Task: estimate the SCAN result for rhombohedral Sb₂Te₃.
Answer: longitudinal speed of sound 2.27 km/s, transverse speed of sound 1.37 km/s and Debye temperature 125 K
In the lab, it shows a longitudinal speed of sound of 2900 m/s (bulk reference value), a transverse speed of sound of 1.75 km/s (polycrystal, 300 K, resonant ultrasound) and a Debye temperature of 160 K.

Task: estimate the r2SCAN+rVV10 result for a-(Nb₂O₅)₀.₈₆₉(SiO₂)₀.₁₃₁ (remark: a learned potential made the glass).
Answer: longitudinal speed of sound 4.28 km/s and transverse speed of sound 2.46 km/s